Calculated properties

formula & space group & case & experiment & functional & remark & mean atomic volume [Å³/atom] \\
\hline
spinel FeCr$_{2}$O$_{4}$ & - & - & volume = 10.50 Å³/atom (diffraction) & rVV10 & - & 10.6 \\
CaY4Sb5 & Immm & - & - & r2SCAN+rVV10 & - & 30.0 \\
RbLiVCl6 & P312 & - & - & r2SCAN+U+rVV10 & - & 27.4 \\
Y$_{3}$In$_{5}$S$_{12}$ & P2$_{1}$/m, no. 11 & - & - & r2SCAN meta-GGA & - & 22.6 \\
C$_{16}$H$_{13}$Br$_{4}$N & P$\bar{1}$, no. 2 & - & - & r2SCAN+rVV10 & - & 11.6 \\
thiourea (CH$_{4}$N$_{2}$S) & Pnma, no. 62 & +1.2% uniaxial strain parallel to [001] & unstrained CH4N2S (Pnma): volume = 11.27 Å³/atom (diffraction) & PET-MAD-S 1.6+D3(BJ) (machine-learned potential) & - & 10.5 \\
NbF$_{4}$ & I4/mmm, no. 139 & +2% uniaxial strain parallel to [100] & - & r2SCAN+rVV10+SOC & - & 13.1 \\
CaPtF$_{6}$ & R$\bar{3}$, no. 148 & - & volume = 14.64 Å³/atom (diffraction) & optB86b-vdW & - & 14.3 \\
Ba$_{3}$ScB$_{9}$O$_{18}$ & P6$_{3}$/m, no. 176 & - & - & r2SCAN meta-GGA & - & 11.8 \\
La$_{2}$Pd$_{4}$ZnAl$_{3}$ & P$\bar{4}$m2, no. 115 & - & - & r2SCAN meta-GGA & - & 19.7 \\
Pd$_{5}$BiTe & P4/mmm, no. 123 & - & - & r2SCAN meta-GGA & - & 18.4 \\
Hf$_{4}$IrRh$_{3}$As$_{4}$ & P$\bar{4}$3m, no. 215 & - & - & DFT-LDA & - & 17.9 \\
NaLiRaSnSe$_{4}$ & I$\bar{4}$, no. 82 & (001) biaxial strain, ε = -0.8% & - & PET-MAD-S 1.6 (machine-learned potential) & - & 29.7 \\
NiCu$_{3}$Ag$_{2}$ & P$\bar{3}$m1, no. 164 & - & - & DFT (PBEsol) & - & 13.1 \\
Ce$_{3}$Pr$_{4}$PmN$_{8}$ & R$\bar{3}$m, no. 166 & - & - & r2SCAN meta-GGA & - & 17.0 \\
Li2CdSiSe4 & Pmn21 & - & - & MACE-MPA-0+D3(BJ) (machine-learned potential) & - & 23.3 \\
RbKTl$_{2}$Au$_{4}$Te$_{4}$ & C2/m, no. 12 & - & - & SevenNet-l3i5 (machine-learned potential) & - & 33.2 \\
Ba$_{2}$SrAs$_{4}$ & Fdd2, no. 43 & - & - & r2SCAN+rVV10 & - & 31.4 \\
Mg$_{2}$Co$_{2}$Al & Immm, no. 71 & - & - & r2SCAN meta-GGA & - & 15.4 \\
La$_{2}$Nb$_{2}$N$_{3}$ & C2/m, no. 12 & - & - & r2SCAN meta-GGA & - & 16.4 \\
VTe$_{5}$ & Cmcm, no. 63 & - & - & r2SCAN+rVV10 & - & 31.6 \\
Y$_{2}$C electride & R$\bar{3}$m, no. 166 & (0001) biaxial strain, ε = +1.6% & unstrained Y2C (R-3m): volume = 22.71 Å³/atom (diffraction) & HSE06 hybrid DFT & - & 23.6 \\
Re$_{3}$S$_{2}$SeTe$_{3}$ & Cm, no. 8 & pressure: 6 GPa & - & optB88-vdW & - & 20.6 \\
Ni$_{2}$B & I4/mcm, no. 140 & +1% uniaxial strain parallel to [001] & unstrained Ni2B (I4/mcm): volume = 8.82 Å³/atom (diffraction) & PET-OMAD-S (machine-learned potential) & - & 8.5 \\
La$_{3}$CoIn$_{3}$Si$_{2}$ & P$\bar{6}$2m, no. 189 & - & - & r2SCAN meta-GGA & - & 24.0 \\
CsAlSe$_{3}$ & Cc, no. 9 & (001) biaxial strain, ε = +0.8% & - & PET-OMAD-S (machine-learned potential) & - & 32.2 \\
NbIrZn & P$\bar{6}$m2, no. 187 & - & - & r2SCAN meta-GGA & - & 15.2 \\
BaAg$_{3}$Al$_{2}$ & Cmcm, no. 63 & - & - & r2SCAN meta-GGA & - & 22.4 \\
La$_{3}$AuS$_{6}$ & P$\bar{1}$, no. 2 & (001) biaxial strain, ε = -3.6% & - & DFT (PBEsol) & - & 24.3 \\
Cs$_{2}$AgVS$_{4}$ & Fddd, no. 70 & - & volume = 30.87 Å³/atom (diffraction) & DFT (PBE) & - & 32.7 \\
Ag$_{2}$TeCl$_{6}$ & R3, no. 146 & R3 chemical order, 33% hetero-pairs & - & r2SCAN+D3(BJ) & doubtful: a label or description may not fit the structure that was computed & 25.9 \\
W$_{2}$MnRu & Fm$\bar{3}$m, no. 225 & - & - & HSE12 & doubtful: the cell isn't fully relaxed & 14.8 \\